- Cs2TeCl6 (Fm-3m, Z = 4, single crystal, 293 K, single-crystal X-ray diffraction): volume of the unit cell (experimental) 1147 Å³
- Li2Ge4O9 (Pca21, 60 atoms per cell, 150 K, diffraction): volume of the unit cell (experimental) 681.7 Å³
- U2MoO8 (Pbam, 44 atoms per cell, diffraction): volume of the unit cell (experimental) 644 Å³
- Mo3Ir (Cr3Si type, Pm-3n, 8 atoms per cell): volume of the unit cell (experimental) 122.9 Å³
- CeN (B1, Fm-3m, Z = 4): volume of the unit cell (experimental) 126.6 Å³
- Ba3Y2Cu2PtO10 (C2/m, 36 atoms per cell, diffraction): volume of the unit cell (experimental) 517.7 Å³
- MgNi2Sn (Cu2AlMn type (L21), Fm-3m, 16 atoms per cell): volume of the unit cell (experimental) 228 Å³
- PbCO3 (Pnma, Z = 4, diffraction): volume of the unit cell (experimental) 270.8 Å³
- LuVO4 (zircon, I41/amd, Z = 4): volume of the unit cell (experimental) 307.6 Å³
- C13H15ClO7 (P1, Z = 1, 293 K, diffraction): volume of the unit cell (experimental) 339.3 Å³
- GeAsSe (Pnna, Z = 8, diffraction): volume of the unit cell (experimental) 598.5 Å³
- TiO (C2/m, Z = 10, diffraction): volume of the unit cell (experimental) 216 Å³
- Ca5Ge3O11 (P-1, 38 atoms per cell, diffraction): volume of the unit cell (experimental) 516.8 Å³
- MoSe2 (2H, P63/mmc, 6 atoms per cell, powder X-ray diffraction): volume of the unit cell (experimental) 121 Å³
- C3H7ON4 (C2/c, Z = 8, 294 K, diffraction): volume of the unit cell (experimental) 1123 Å³
- CuSe2O5 (C2/c, Z = 4, 292 K, diffraction): volume of the unit cell (experimental) 447.1 Å³